We ran DFT (PBEsol) on Li2TiN2 [P-3m1] (on the lattice of Li2HfN2) (remark: without LO-TO splitting) and found that its highest phonon wavenumber at q = 0 (without LO–TO splitting) is 611 cm-1.
We ran DFT (PBEsol) on Cd$_{2}$La$_{3}$Sn$_{4}$ [C2/m, monoclinic] (remark: without LO-TO splitting) and found that its highest phonon wavenumber at q = 0 (without LO–TO splitting) is 176 cm-1.
We ran r2SCAN meta-GGA on O$_{6}$ScTeY [P-31c, trigonal] (remark: without LO-TO splitting) and found that its highest phonon wavenumber at q = 0 (without LO–TO splitting) is 734 cm-1.
When N$_{6}$NbTiZr$_{4}$ [P4mm, tetragonal] is calculated with PET-OMat-S (machine-learned potential) (remark: without LO-TO splitting), the highest phonon wavenumber at q = 0 (without LO–TO splitting) is 598 cm-1.
When Mg(ClO$_{4}$)$_{2}$·2H$_{2}$O [C2/m, monoclinic] is calculated with r2SCAN+rVV10 (remark: has imaginary modes; without LO-TO splitting), the highest phonon wavenumber at q = 0 (without LO–TO splitting) is 3799 cm-1.
When Bi$_{3}$O$_{4}$Se$_{2}$Y [Amm2, orthorhombic] is calculated with DFT (PBEsol) (remark: without LO-TO splitting), the highest phonon wavenumber at q = 0 (without LO–TO splitting) is 520 cm-1.
When O$_{4}$Zn$_{2}$Zr [Imma, orthorhombic] is calculated with rigid-ion Morse (force field) (remark: without LO-TO splitting), the highest phonon wavenumber at q = 0 (without LO–TO splitting) is 829 cm-1.
When CIn$_{2}$N$_{2}$O$_{2}$ [P6$_{3}$/mmc, hexagonal] is calculated with MACE-MPA-0 (machine-learned potential) (remark: without LO-TO splitting), the highest phonon wavenumber at q = 0 (without LO–TO splitting) is 2166 cm-1.
When BaCo4InO7 [P1] is calculated with r2SCAN+U (remark: without LO-TO splitting), the highest phonon wavenumber at q = 0 (without LO–TO splitting) is 646 cm-1.
We ran r2SCAN+rVV10 on Ba$_{4}$In$_{2}$Se$_{5}$Te$_{2}$ [P4/mbm, tetragonal] (remark: without LO-TO splitting) and found that its highest phonon wavenumber at q = 0 (without LO–TO splitting) is 241 cm-1.
We ran r2SCAN meta-GGA on Ge$_{3}$Sc$_{2}$ [Immm, orthorhombic] (remark: has imaginary modes; without LO-TO splitting) and found that its highest phonon wavenumber at q = 0 (without LO–TO splitting) is 276 cm-1.
We ran DFT (PBEsol) on TiNb4 [C2/m] (remark: without LO-TO splitting) and found that its highest phonon wavenumber at q = 0 (without LO–TO splitting) is 190 cm-1.
We ran r2SCAN meta-GGA on Cd$_{2}$Cl$_{2}$P [P2$_{1}$/c, monoclinic] (remark: without LO-TO splitting) and found that its highest phonon wavenumber at q = 0 (without LO–TO splitting) is 474 cm-1.
When MgO$_{6}$PtTe [P4$_{2}$nm, tetragonal] is calculated with r2SCAN meta-GGA (remark: without LO-TO splitting), the highest phonon wavenumber at q = 0 (without LO–TO splitting) is 781 cm-1.
We ran r2SCAN meta-GGA on BiCuLa$_{2}$S$_{5}$ [Pnma, orthorhombic] (remark: without LO-TO splitting) and found that its highest phonon wavenumber at q = 0 (without LO–TO splitting) is 323 cm-1.
When B$_{12}$Zr [Fm-3m, cubic] is calculated with r2SCAN meta-GGA (remark: without LO-TO splitting), the highest phonon wavenumber at q = 0 (without LO–TO splitting) is 1104 cm-1. Experiment gives B12Zr (Fm-3m) a highest zone-centre phonon of 1090 cm⁻¹ (single crystal, polarised Raman scattering).